DFT results

With HSE06 + SOC, we obtain for Si0.875Sn0.125/Si0.28125Ge0.65625Sn0.0625 on Si0.25Ge0.75(001) an electron barrier from the first layer into the second of 0.393 eV, a hole barrier from the first layer into the second of -0.353 eV, a calculated first layer's gap of 0.768 eV and a calculated second layer's gap of 0.808 eV.
Calculations on trigonal Ba3YFe2O8 [#164] with r2SCAN+U yield a density of 5.32 g/cm³.
Calculations on rhombohedral Ga2O3 (0001)/trigonal GaPO4 (0001) with r2SCAN+rVV10 yield a shortest distance across of 1.82 Å and an interface dipole of -2.37 eV.
With r2SCAN+rVV10, we obtain for monoclinic La12Co5Pt [#12] a states at the Fermi level per eV per atom of its element (La 5d) of 0.96, a states at the Fermi level per eV per atom of its element (La 4f) of 0.085, a states at the Fermi level per eV per atom of its element (Co 3d) of 0.26 and a states at the Fermi level per eV per atom of its element (Pt 5d) of 0.054.
With r2SCAN+rVV10 shifted to the HSE06 gap, we obtain for GdHCl2 [P63/mmc] a refractive index at 589 nm (across c) of 1.99 and a refractive index at 589 nm (along c) of 1.87.
With TPSS, we obtain for β-tellurium trioxide (ε_biax = -0.8% in the (10-10) plane) a calculated smallest direct gap of 1.734 eV.
With DFT (PBEsol), we obtain for trigonal Ta4Si2CN [#164] a bulk modulus of 241 GPa.
Calculations on the (010) surface of HfTi2Sb [Cmcm] (10.0 Å film) with MS1 (remark: doubtful: it includes the strain energy of another functional's geometry) yield a surface energy of 1.61 J/m².
Calculations on monoclinic Ag2CdSiSSe3 [#8] (ε_biax = +2% in the (001) plane, all other strains zero) with DFT-LDA (remark: doubtful: the gap is so narrow that the bands may be crossed or inverted) yield a calculated band gap of 0.12 eV.
With r2SCAN meta-GGA, we obtain for orthorhombic V14WFe [#65] a mean Bader basin volume (V) of 12.6 Å³, a mean Bader basin volume (W) of 20.1 Å³ and a mean Bader basin volume (Fe) of 15.6 Å³.
Calculations on trigonal NdErO2(CN2) [#156] with r2SCAN meta-GGA yield an electron density of states mass of 0.80 m_e, an effective density of conduction states at 300 K of 1.8e+19 per cm³, a distance to the next conduction band of 1.04 eV, a hole mass of 3.0 m_e, a hole density of states mass of 8.1 m_e and an effective density of valence states at 300 K of 5.8e+20 per cm³.
With r2SCAN+rVV10, we obtain for triclinic C17H17ClO4 [#2] a mean Bader basin volume (C) of 9.3 Å³, a mean Bader basin volume (H) of 6.2 Å³, a mean Bader basin volume (O) of 15.0 Å³ and a mean Bader basin volume (Cl) of 29.7 Å³.
With r2SCAN meta-GGA, we obtain for tetragonal BaIrPdGe2 [#119] a colour CIELAB (L*) of 75, a colour CIELAB (a*) of -2, a colour CIELAB (b*) of 11 and a colour CIELAB (C*) of 11.
With r2SCAN meta-GGA, we obtain for rhombohedral Ti2Fe3Sb2 [#160] an electrons per atom (filled shells, Sb 5p) of 3.7 and a band centre from the Fermi level (filled shells, Sb 5p) of -4.45 eV.
Calculations on rhombohedral MgFe2PdO6 [#146] with r2SCAN+U yield a density of 5.43 g/cm³ and an energy above competing phases of 16 meV/atom.
With an estimate of Ce³⁺'s light (PBEsol ΔSCF and a learned potential's force constants), we obtain for monoclinic KGd(CO3)2 [#15] an estimated Stokes shift of Ce³⁺ of 0.27 eV and an estimated width of each of Ce³⁺'s two emission bands at 300 K of 222 meV.